{"compound": "La₃YSe₄", "space_group": "Pm3̄m, #221", "method": "PET-OMAD-S (machine-learned potential)", "isotropically averaged linear thermal expansion coefficient (TEC) at 300 K [10⁻⁶/K]": 16.30, "Grüneisen coefficient at a temperature of 300 K": 2.052, "constant-pressure heat capacity at 300 K [J/(mol K)]": 199.04, "S_298.15 [J/(mol K)]": 324.72}
{"compound": "CaYPtAu", "space_group": "Amm2", "method": "r²SCAN", "E_hull [meV atom⁻¹]": 71, "E_coh [eV/atom]": 4.86, "total density of states (TDOS) at EF [per eV per atom]": 0.65, "unrenormalised electronic heat capacity coefficient [mJ/(mol K²)]": 6.12, "mass density [g/cc]": 9.28, "E_form (SOC) [eV/atom]": -1.019}
{"compound": "amorphous tantalum titanium bismuth oxide (Ta₀.₅Ti₀.₃₅Bi₀.₁₅O₂.₁₇₅)", "method": "r2SCAN+rVV10", "remark": "a learned potential made the glass", "phonon entropy at 300 K [k_B per atom]": 2.45, "energy of zero-point motion [meV atom⁻¹]": 70.0}
{"compound": "EuSiTeO₆", "space_group": "P312, #149", "method": "r²SCAN", "E_hull [meV atom⁻¹]": 100, "E_coh [eV/atom]": 5.18, "total density of states (TDOS) at EF [per eV per atom]": 0.39, "unrenormalised electronic heat capacity coefficient [mJ/(mol K²)]": 8.28, "mass density [g/cc]": 5.85, "E_form (SOC) [eV/atom]": -2.269}
{"compound": "Ti4NO", "space_group": "P2/m", "method": "PBEsol+DMFT", "γel [mJ/(mol K²)]": 11.040}
{"compound": "MgIr₂Si₂", "space_group": "P4/nmm, #129", "method": "r²SCAN", "E_hull [meV atom⁻¹]": 27, "E_coh [eV/atom]": 5.78, "total density of states (TDOS) at EF [per eV per atom]": 0.26, "unrenormalised electronic heat capacity coefficient [mJ/(mol K²)]": 3.05, "mass density [g/cc]": 9.81, "E_form (SOC) [eV/atom]": -0.703}
{"compound": "Cr₃B₄", "space_group": "Immm, #71", "method": "PBEsol+DMFT", "γel [mJ/(mol K²)]": 14.798}
{"compound": "Ni₂CuS₆", "space_group": "C2/m, #12", "system": "on the lattice of Ni2CuSe6", "method": "PBEsol+DMFT", "γel [mJ/(mol K²)]": 9.117}
{"compound": "TiTaGeC", "space_group": "P-6m2", "method": "r²SCAN", "E_hull [meV atom⁻¹]": 10, "E_coh [eV/atom]": 6.75, "total density of states (TDOS) at EF [per eV per atom]": 0.54, "unrenormalised electronic heat capacity coefficient [mJ/(mol K²)]": 5.08, "mass density [g/cc]": 9.52, "E_form (SOC) [eV/atom]": -0.719}
{"compound": "vanadium diboride (VB2)", "space_group": "R3̄m, #166", "system": "on the lattice of WB2", "method": "PBEsol+DMFT", "γel [mJ/(mol K²)]": 1.713, "experiment": "VB2 (P6/mmm): Sommerfeld coefficient = 3.99 mJ/(mol K²) (from the heat capacity, on a strongly textured, nearly single-crystalline sample)"}
{"compound": "Rh₃PdAl₄", "space_group": "P4/mmm, #123", "method": "r²SCAN", "E_hull [meV atom⁻¹]": 24, "E_coh [eV/atom]": 5.43, "total density of states (TDOS) at EF [per eV per atom]": 0.31, "unrenormalised electronic heat capacity coefficient [mJ/(mol K²)]": 5.84, "mass density [g/cc]": 8.05}
{"compound": "Pd₂BiTe", "space_group": "P6̄m2, #187", "method": "PBEsol+DMFT", "γel [mJ/(mol K²)]": 4.192}
{"compound": "Ti₂InN", "space_group": "R3m, #160", "method": "PBEsol+DMFT", "γel [mJ/(mol K²)]": 6.516}
{"compound": "V3MnAl2C2", "space_group": "P3m1", "method": "PBEsol+DMFT", "γel [mJ/(mol K²)]": 29.904}
{"compound": "La₄IrGe₃", "space_group": "Pmm2, #25", "method": "r²SCAN", "E_hull [meV atom⁻¹]": 86, "E_coh [eV/atom]": 5.18, "total density of states (TDOS) at EF [per eV per atom]": 0.76, "unrenormalised electronic heat capacity coefficient [mJ/(mol K²)]": 14.32, "mass density [g/cc]": 7.62, "E_form (SOC) [eV/atom]": -0.870}
{"compound": "FeGaAl", "space_group": "Pmmm, #47", "method": "r2SCAN+DMFT at 600 K with a fixed double counting", "magnetic-ion contribution to the states at the poorer edge of the DMFT gap (0 if there is no gap or a wide band sets it) [%]": 0.00, "electronic heat capacity coefficient by DMFT [mJ/(mol K²)]": 12.87}
{"compound": "LaMn₂SiC", "space_group": "Cmcm, #63", "method": "r²SCAN", "E_hull [meV atom⁻¹]": 41, "E_coh [eV/atom]": 4.93, "total density of states (TDOS) at EF [per eV per atom]": 0.40, "unrenormalised electronic heat capacity coefficient [mJ/(mol K²)]": 4.70, "mass density [g/cc]": 6.00}
{"compound": "LaPdPt2Si2", "space_group": "P-3m1", "method": "r²SCAN", "E_hull [meV atom⁻¹]": 64, "E_coh [eV/atom]": 5.81, "total density of states (TDOS) at EF [per eV per atom]": 0.38, "unrenormalised electronic heat capacity coefficient [mJ/(mol K²)]": 5.34, "mass density [g/cc]": 10.58, "E_form (SOC) [eV/atom]": -1.006}
{"compound": "TiSiC₂", "space_group": "R3m, #160", "method": "r²SCAN", "frequency of the lowest Γ-point optical mode (negative values denote imaginary frequencies) [1/cm]": 180.4, "isotropically averaged linear thermal expansion coefficient (TEC) at 300 K [10⁻⁶/K]": 2.833, "α⊥c(300 K) [10⁻⁶/K]": 3.278, "CTE ∥ c at 300 K [10⁻⁶/K]": 1.944, "Grüneisen coefficient at a temperature of 300 K": 0.720, "constant-pressure heat capacity at 300 K [J/(mol K)]": 63.60}
{"compound": "LiY₂AlO", "space_group": "P4/mmm, #123", "method": "r²SCAN", "E_hull [meV atom⁻¹]": 0.0, "E_coh [eV/atom]": 4.75, "total density of states (TDOS) at EF [per eV per atom]": 0.16, "unrenormalised electronic heat capacity coefficient [mJ/(mol K²)]": 1.85, "mass density [g/cc]": 4.07}
{"compound": "AlPtNiZn", "space_group": "I-4m2", "method": "PBEsol+DMFT", "γel [mJ/(mol K²)]": 3.340}
{"compound": "Lu2C3N6", "space_group": "C2/m", "method": "GGA-PBEsol", "frequency of the lowest Γ-point optical mode (negative values denote imaginary frequencies) [1/cm]": 81.97, "mean clamped-ion dielectric constant": 4.798, "isotropically averaged linear thermal expansion coefficient (TEC) at 300 K [10⁻⁶/K]": 8.252, "Grüneisen coefficient at a temperature of 300 K": 1.096, "constant-pressure heat capacity at 300 K [J/(mol K)]": 182.3, "S_298.15 [J/(mol K)]": 193.6}
{"compound": "K6TaAs4", "space_group": "P63mc", "method": "r2SCAN+rVV10", "E_hull [meV atom⁻¹]": 13, "E_coh [eV/atom]": 2.99, "total density of states (TDOS) at EF [per eV per atom]": 0.86, "unrenormalised electronic heat capacity coefficient [mJ/(mol K²)]": 22.3, "mass density [g/cc]": 3.16, "E_form (SOC) [eV/atom]": -0.614}
{"compound": "CaHf₃Zr₂N₆", "space_group": "C2/m, #12", "method": "r²SCAN", "E_hull [meV atom⁻¹]": 32, "E_coh [eV/atom]": 6.99, "total density of states (TDOS) at EF [per eV per atom]": 0.19, "unrenormalised electronic heat capacity coefficient [mJ/(mol K²)]": 5.3, "mass density [g/cc]": 9.61, "E_form (SOC) [eV/atom]": -1.884}
{"compound": "LaIrO₄", "space_group": "P2₁/c, #14", "system": "temperature: 300", "method": "PET-OMat, anharmonic (SCPH), at 300 K, on a structure that the potential relaxed and DFT didn't", "volume at 300 K from SCPH with a machine-learned potential [Å^3/atom]": 13.67, "lattice vibrational entropy at T = 300 K (SCPH, ML force field) [J/(mol K)]": 137.4}
{"compound": "RaLa₂Mn₂O₇", "space_group": "I4/mmm, #139", "method": "r2SCAN+U", "E_hull [meV atom⁻¹]": 8, "total density of states (TDOS) at EF [per eV per atom]": 0.08, "unrenormalised electronic heat capacity coefficient [mJ/(mol K²)]": 2.3, "mass density [g/cc]": 7.34, "E_form (SOC) [eV/atom]": -2.971}
{"compound": "Zr₆CoCu", "space_group": "I4/mmm, #139", "method": "r²SCAN", "E_hull [meV atom⁻¹]": 31, "E_coh [eV/atom]": 5.44, "total density of states (TDOS) at EF [per eV per atom]": 0.69, "unrenormalised electronic heat capacity coefficient [mJ/(mol K²)]": 12.96, "mass density [g/cc]": 6.95}
{"compound": "Ti₃Co₄Al", "space_group": "P4/mmm, #123", "method": "PBEsol+DMFT", "γel [mJ/(mol K²)]": 38.152}
{"compound": "LaCrC", "space_group": "P4/nmm, #129", "method": "r2SCAN+rVV10", "E_hull [meV atom⁻¹]": 58, "E_coh [eV/atom]": 5.37, "total density of states (TDOS) at EF [per eV per atom]": 0.68, "unrenormalised electronic heat capacity coefficient [mJ/(mol K²)]": 4.80, "mass density [g/cc]": 6.39}
{"compound": "Sr3Ge4", "space_group": "Immm", "method": "r²SCAN", "E_hull [meV atom⁻¹]": 43, "E_coh [eV/atom]": 3.60, "total density of states (TDOS) at EF [per eV per atom]": 0.40, "unrenormalised electronic heat capacity coefficient [mJ/(mol K²)]": 6.65, "mass density [g/cc]": 4.80}
{"compound": "Zr₂MoSe₃Te₃", "space_group": "P3m1, #156", "method": "PBEsol+DMFT", "γel [mJ/(mol K²)]": 8.073}
{"compound": "La₃Ni₈In", "space_group": "R3m, #160", "method": "r²SCAN", "E_hull [meV atom⁻¹]": 65, "E_coh [eV/atom]": 4.55, "total density of states (TDOS) at EF [per eV per atom]": 0.59, "unrenormalised electronic heat capacity coefficient [mJ/(mol K²)]": 16.7, "mass density [g/cc]": 8.83}